crystal; space group; case; experiment; functional; remark; result
SiGe; Fmmm; (010) surface, 14.3 Å film, hydrogen-capped; -; HSEsol; -; calculated min. direct gap 1.048 eV
InAlBP₃; Cm, #8; -; -; PBE0; -; calculated min. direct gap 2.131 eV
ordered Mg₀.₈Zn₀.₂Se₀.₂Te₀.₈; Cm, #8; -; -; PBEsol+D4; -; calculated min. direct gap 1.869 eV
ordered Cs₀.₅K₀.₅Br; R3̄m, #166; -; -; TASK; -; calculated min. direct gap 7.655 eV
Na₄AuHCl₂; P2/m, #10; -; -; HSE06; -; calculated min. direct gap 2.686 eV
Al3BN4; R3m; -; -; HSE06; -; "calculated min. direct gap 5.125 eV; directionally averaged hole effective mass (harmonic mean) 0.692 mₑ"
ordered ZnS₀.₅Se₀.₅; I4̄2d, #122; -; -; evGW0@PBEsol; -; calculated min. direct gap 2.895 eV
cubic Si₃N₄; -; -; band gap 4.8 eV (c (cubic)); HISS; -; calculated min. direct gap 5.579 eV
WMo₂S₂Se₄; Cm, #8; -; -; r2SCAN+D3(BJ); -; calculated min. direct gap 1.409 eV
ordered GaAs₀.₅Sb₀.₅; P4̄m2, #115; (001) biaxial strain, ε = +0.75%; unstrained GaAs0.5Sb0.5 (alloy, F-43m): band gap 0.81 eV; SCAN; doubtful: the gap is so narrow that the bands may be crossed or inverted; calculated min. direct gap 0.094 eV
GaAl₂PAs₂; I4̄m2, #119; (001) biaxial strain, ε = +3.6%; -; PBEsol+D3; -; calculated min. direct gap 0.921 eV
Mg₂LaTaO₆; R3̄, #148; -; -; HSE06; -; calculated min. direct gap 5.943 eV
6H-ZnS; P6₃mc, #186; -; band gap 3.84 eV (6H); r2SCAN+D4; -; calculated min. direct gap 2.780 eV
ZnCN₂; I4̄2d, #122; under uniaxial strain of -1.5% in the [110] direction, other dimensions fixed; -; DD-r2SCANH; -; calculated min. direct gap 6.561 eV
ordered Mg₀.₂₅Zn₀.₇₅S(010) slab; Cm, #8; film 9.6 angstroms in thickness; Mg0.25Zn0.75S (alloy, P63mc): band gap 3.95 eV (film, 300 K, optical transmission); HSE06; -; calculated min. direct gap 3.851 eV
AgGaSe₂; P4₂/m, #84; -; AgGaSe2 (chalcopyrite, I-42d): band gap 1.83 eV (300 K); r2SCAN0; -; calculated min. direct gap 4.435 eV
ScTaO₄; I4₁md, #109; -; -; evGW0@r2SCAN; -; calculated min. direct gap 5.525 eV
LaAsO4; I41/a; -; -; r2SCANh; -; calculated min. direct gap 6.097 eV
W₃CrO₁₂; Cm, #8; at 5 gigapascals; -; HSE06; -; calculated min. direct gap 2.219 eV
Sr₂Se₃; I4₁md, #109; keeping the Ba₂Se₃ lattice; -; HISS+SOC; -; calculated min. direct gap 1.877 eV
Sn5S6Se4; C2/m; -; SnS1.2Se0.8 (alloy, P-3m1): band gap 1.71 eV (300 K, piezoreflectance); r2SCAN+D3(BJ)-ATM; -; calculated min. direct gap 1.348 eV
ordered In₀.₅Sc₀.₅BN₂; I4̄2m, #121; -; -; Hartree-Fock; -; calculated min. direct gap 10.69 eV
In3Al2P4As; R3m; on the lattice of Ga3Al2P4As; -; optB88-vdW; -; calculated min. direct gap 1.874 eV
C₃H₅AuFN; P2₁/m, #11; -; -; PBEsol+D3(BJ); -; calculated min. direct gap 3.998 eV